DFT results

r2SCAN+rVV10 run on MnAsSe4 [C2/m] finished: pressure shift rate of the highest-frequency vibrational mode = 2.7 cm-1/GPa, mode gamma of the highest-energy phonon = 0.28, minimum mode Grüneisen parameter for frequencies at or above 50 cm-1 = -0.2, elastic bulk modulus = 30 GPa
DFT-r2SCAN run on Li2UTi2Se6 [C2/m] finished: ⟨q_Bader⟩(Li) = 0.91 e, ⟨q_Bader⟩(U) = 1.91 e, ⟨q_Bader⟩(Ti) = 1.64 e, ⟨q_Bader⟩(Se) = -1.16 e
BLYP+D3(BJ) run on ordered CdS0.8Te0.2 [I-4] finished: direction-averaged hole mass mh (harmonic mean) = 0.265 mₑ
PET-OMat-S (machine-learned potential) run on ZrPtGe [F-43m] finished: Hill-averaged shear modulus GH = 56.58 GPa, Hill-averaged Young's modulus = 149.8 GPa, second-order elastic constant C11 = 197.4 GPa, second-order elastic constant C12 = 113.7 GPa, second-order elastic constant C44 = 69.24 GPa, Hill-averaged Poisson ratio = 0.324
r2SCAN with HSE06 band edges run on Bi2TeO6 [P2_1/c], tellurium-site antimony (remark: further charges may be stable) finished: zero-phonon line for electron capture in charge state 0 = 3.72 eV, Franck–Condon shift for electron capture at charge 0 = 1.23 eV, mean phonon energy ħω for electron capture at q = 0 = 46 meV, Huang–Rhys factor S (lower bound, electron capture, q = 0) = 26.9, classical NMP barrier (e⁻ capture, initial charge state 0) = 1.25 eV, Eem (radiative e⁻ capture, initial charge 0) = 2.49 eV
vdW-DF3-opt1 run on AgCuCdGeSe4 [I-4] finished: calculated band-gap energy = 0.00 eV
r2SCAN+U run on NiGe(BO3)2 [R-3], (10-14) surface finished: VBM depth below vacuum = 7.39 eV
DFT-r2SCAN run on Y2AuGa3 [Fmmm] finished: R(450 nm) = 45 %, R(550 nm) = 47 %, R(633 nm) = 54 %, R(650 nm) = 56 %
HSE06 + spin-orbit coupling run on K2(HCO3)F·H2O [P2_1/m], p-type conduction (remark: The holes are so heavy that they may hop rather than move in bands, which the calculation assumes) finished: peak thermoelectric power factor per relaxation time at 300 K = 9.3 ×10¹⁰ W/(m K² s), peak thermoelectric power factor per relaxation time at 600 K = 7.0 ×10¹⁰ W/(m K² s), peak thermoelectric power factor per relaxation time at 900 K = 5.2 ×10¹⁰ W/(m K² s)
r2SCAN, harmonic run on t-HfO2 finished: softest optical mode frequency at the Γ point (r2SCAN, negative for an unstable mode) = 60 cm⁻¹, highest Γ-point phonon frequency without LO-TO splitting (r2SCAN) = 676 cm⁻¹, softest cell-doubling zone-boundary phonon in r2SCAN (imaginary frequencies given as negative) = 27 cm⁻¹, softest unstable phonon frequency calculated with the r2SCAN functional (negative, or 0 if there is none) = 0 cm⁻¹, r²SCAN maximum phonon frequency ω_max = 733 cm⁻¹, average phonon frequency ⟨ω⟩ calculated with r2SCAN = 358 cm⁻¹; vs expt.: HfO2 (monoclinic, P21/c): highest zone-centre phonon 774 cm⁻¹ (highest Raman-active mode, Raman spectroscopy)
DFT-PBEsol run on Cs2Na2HgP2 [R-3m] finished: lowest optical phonon frequency at Γ (imaginary shown as negative) = 38.43 cm⁻¹
r2SCAN shifted to the HSE06 gap run on CuGa5Se8 [P-42m] finished: long-wavelength refractive index = 2.69, high-frequency dielectric constant = 7.23, index of refraction at 589 nm = 2.97, birefringence Δn at long wavelengths = 0.089, birefringence at 589 nm = 0.200, energy at which direct absorption first reaches 1 per micrometre = 1.66 eV; vs expt.: refractive index 2.62 (polycrystal, 295 K, Cauchy fit to ellipsometric refractive index), electronic permittivity 7 (polycrystal, 295 K, Sellmeier fit to ellipsometric refractive index)
r2SCAN + spin-orbit coupling run on PbGaO(BO3) [Pnma] finished: bandgap (r2SCAN, SOC included) = 3.51 eV
r2SCAN+U run on 4H hexagonal perovskite BaCrO3 finished: calculated band-gap energy = 0.00 eV
DFT-r2SCAN run on Y2UPuO8 [Pmmm] finished: spontaneous magnetization = 0.31 T
r2SCAN+rVV10 with HSE06 band edges run on PbClF(001) deposited on CdTe(100) finished: valence band lineup (PbClF measured from CdTe) = -2.94 eV, conduction band lineup (PbClF measured from CdTe) = 0.0590 eV